{"compound": "Rb₃Ca₂PuO₆", "space_group": "C2/m, No. 12", "method": "r2SCAN+U", "V/N [Å^3/atom]": 17.1}
{"compound": "ZnGeO₃ ilmenite", "method": "r2SCAN", "V/N [Å^3/atom]": 9.9}
{"compound": "Ca2Au7Ge2", "space_group": "C2/m", "method": "r2SCAN", "V/N [Å^3/atom]": 20.7}
{"compound": "CaMgAl", "space_group": "Imma, No. 74", "method": "optB88-vdW", "V/N [Å^3/atom]": 24.1}
{"compound": "Hf₁₀CuSb₅", "space_group": "I422, No. 97", "method": "r2SCAN", "V/N [Å^3/atom]": 20.8}
{"compound": "Ag₂HgSiSTe₃", "space_group": "Cm, No. 8", "method": "r2SCAN", "V/N [Å^3/atom]": 29.4}
{"compound": "Ti₂ZnN MAX phase", "system": "biaxially strained by -1% in the (0001) plane", "method": "HSE06", "V/N [Å^3/atom]": 12.8}
{"compound": "double perovskite NaBa₂O₆I", "method": "MACE-MPA-0 (machine-learned potential)", "V/N [Å^3/atom]": 15.2}
{"compound": "CaIn₅O₈", "space_group": "F4̄3m, No. 216", "method": "r2SCAN", "V/N [Å^3/atom]": 14.3}
{"compound": "PrLuSe₃", "space_group": "Cmcm, No. 63", "method": "HSEsol", "V/N [Å^3/atom]": 25.6, "experimental value": "volume 25.67 Å³/atom (193 K, diffraction)"}
{"compound": "AlGaS2", "space_group": "Cm", "method": "SevenNet-l3i5+D3(BJ) (machine-learned potential)", "V/N [Å^3/atom]": 21.5}
{"compound": "VCr₂InB₄", "space_group": "Pmmm, No. 47", "method": "HSE06", "V/N [Å^3/atom]": 9.4}
{"compound": "Si₃Ni₂", "space_group": "I4/mmm, No. 139", "method": "r2SCAN", "V/N [Å^3/atom]": 11.9}
{"compound": "Zr₂PdS₆", "space_group": "P1̄, No. 2", "method": "r2SCAN+D3(BJ)", "V/N [Å^3/atom]": 20.5}
{"compound": "TaCo₂", "space_group": "Fd3̄m, No. 227", "system": "biaxially strained by +0.75% in the (001) plane", "method": "EAM (force field)", "V/N [Å^3/atom]": 13.1, "experimental value": "unstrained TaCo2 (Fd-3m): volume 12.59 Å³/atom (diffraction)"}
{"compound": "triclinic CuWO₄", "system": "under uniaxial strain of +2% in the [001] direction", "method": "PBEsol", "V/N [Å^3/atom]": 11.2, "experimental value": "unstrained CuWO4 (P-1): volume 11.02 Å³/atom (diffraction)"}
{"compound": "Sc₃InGaN₅", "space_group": "Imm2, No. 44", "system": "biaxially strained by -4.5% in the (001) plane", "method": "HSE06", "V/N [Å^3/atom]": 10.5}
{"compound": "Sr9H14O2", "space_group": "P-3", "method": "r2SCAN", "V/N [Å^3/atom]": 18.4}
{"compound": "TiMoAs₂", "space_group": "Pmc2₁, No. 26", "method": "SOGGA", "V/N [Å^3/atom]": 16.0}
{"compound": "Fe₄Ni₂Pt", "space_group": "P4/mmm, No. 123", "method": "r2SCAN", "V/N [Å^3/atom]": 12.1}
{"compound": "Y₅Au₂Bi", "space_group": "I4/mcm, No. 140", "method": "r2SCAN", "V/N [Å^3/atom]": 27.2}
{"compound": "CaPdAl₆", "space_group": "P4/mmm, No. 123", "system": "biaxially strained by -0.8% in the (001) plane", "method": "HSE06", "V/N [Å^3/atom]": 19.2}
{"compound": "BaSrIn2Cl6", "space_group": "R3", "method": "r2SCAN+rVV10", "V/N [Å^3/atom]": 31.0}
{"compound": "Ti₃Nb₂C₄", "space_group": "C2/m, No. 12", "method": "PET-OMat-S (machine-learned potential)", "V/N [Å^3/atom]": 11.7}
{"compound": "Sr3Pt7Zn2", "space_group": "R-3m", "method": "r2SCAN", "V/N [Å^3/atom]": 19.1}
{"compound": "ScCo₂Si₃", "space_group": "C2/m, No. 12", "method": "r2SCAN", "V/N [Å^3/atom]": 13.2}
{"compound": "MgSnF₆", "space_group": "R3̄, No. 148", "method": "r2SCAN", "V/N [Å^3/atom]": 13.4}
{"compound": "Ca₃LaHfTaO₉", "space_group": "P2₁/c, No. 14", "method": "r2SCAN", "V/N [Å^3/atom]": 13.4}
{"compound": "Zn₅SeS₄", "space_group": "I4̄m2, No. 119", "method": "r2SCAN", "V/N [Å^3/atom]": 20.2}
{"compound": "cubic Laves phase CaIr₂", "method": "PBEsol", "V/N [Å^3/atom]": 17.5}
{"compound": "Sc4PtAg", "space_group": "F-43m", "method": "r2SCAN", "V/N [Å^3/atom]": 21.0}
{"compound": "SrCaFeGeO6", "space_group": "P4/nmm", "method": "r2SCAN", "V/N [Å^3/atom]": 10.9}